r²SCAN+U predicts that KFeF3 (Cmmm) has a V/N of 14.0 Å³/atom. As measured, KFeF3 (Pm-3m) has a volume of 13.98 Å³/atom (diffraction). PBEsol gives the (11-20) surface of ScAlO3 (R3c) (10.1 Å film) a calculated band gap of 3.91 eV. PBEsol+DMFT at 600 K with a fixed double counting, paramagnetic predicts that NiAs-type TiTe (P63/mmc) (double counting: fixed, kelvin: 600) has a calculated paramagnetic-phase band gap from dynamical mean-field theory of 0.0 eV, a DMFT mass enhancement of 1.5, a γ_DMFT per f.u. of 6.5 mJ/(mol K²), a maximum persistent local moment μ_loc (one Cartesian component, paramagnetic DMFT) of 0.4 μ_B and a highest DMFT-calculated instantaneous local moment along the quantization axis of 1.77 μ_B. LDA predicts that InN₂Ta (#156) (remark: doubtful: it includes the strain energy of another functional's geometry) has a formation enthalpy of -0.56 eV/atom. PBE gives CoIn₅Y (#123) a ρ of 7.56 g/cm^3, a formation energy ΔEcp relative to the most competing phases of 0 meV per atom, a cohesive energy of the solid of 3.22 eV/atom and a density of states at the Fermi energy of 0.36 per eV per atom. PBE gives A-site-ordered BaMn₂NdO₆ a ρ of 6.81 g/cm^3, a formation energy ΔEcp relative to the most competing phases of 32 meV per atom and a density of states at the Fermi energy of 0.10 per eV per atom. r²SCAN+U gives AsCoO₄ (#74) a ρ of 5.11 g/cm^3 and a formation energy ΔEcp relative to the most competing phases of 112 meV per atom. r2SCAN predicts that B₆Mg₂Ti (#191) has a ρ of 3.23 g/cm^3, a formation energy ΔEcp relative to the most competing phases of 18 meV per atom, a cohesive energy of the solid of 5.50 eV/atom and a density of states at the Fermi energy of 0.21 per eV per atom. HSE06 gives Li₄O₅Se (#15) a calculated direct band gap of 5.10 eV, a ρ of 3.22 g/cm^3 and a formation energy ΔEcp relative to the most competing phases of -20 meV per atom. r²SCAN+rVV10 gives BaPdBi2 (Cmcm) a width of the spectral range with hyperbolic behavior of 0.00 eV, a chroma C* of 6, a lightness index L* of 73, a CIELAB red–green component of 4, a color coordinate b* of 4 and a smallest eigenvalue of the plasma frequency tensor of 2.18 eV. r²SCAN+U predicts that ClFe₃O₁₀Te₃ (#14) has a largest atomic magnetic moment of 3.97 μ_B, a volume magnetization μ0M of 0.00 T and a FM stabilisation energy against the most favourable competing order of -62 meV per magnetic atom. r2SCAN gives BrClCs₂F₂ (#65) a V/N of 29.9 Å³/atom. PET-OMAD-S+D3(BJ) (machine-learned potential) gives a sheet of AgNO2 (Imm2) (1 layer) a cleavage energy of 0.54 J m⁻². r²SCAN+U predicts that CoF₆Fe (#14) has a total magnetic moment per atom of 0.00 Bohr magnetons per atom. an independent-particle absorption spectrum with spin-orbit coupling (PBE, with HSE06's shift) gives AuGaO₃ (#51) (gap: HSE06, wavelength: 589, thickness: 500) a calculated SOC-included offset of the absorption edge above Eg of 0.22 eV, a spread in the absorption edge across light polarizations with SOC of 0.02 eV, an optical absorption coefficient at 589 nm including spin-orbit coupling of 0.00 per μm, a solar cell efficiency limit η_max at 500 nm absorber thickness including spin-orbit interaction of 4.8 %, a real part of the complex refractive index at 589 nm including spin-orbit effects of 2.44 and a birefringence at 589 nm with SOC of 0.601. PBEsol gives a (112̄0)-oriented AuGe₂SbTe₅ surface (#156) (slab thickness = 4.3 Å) a surface ionisation energy of 4.34 eV.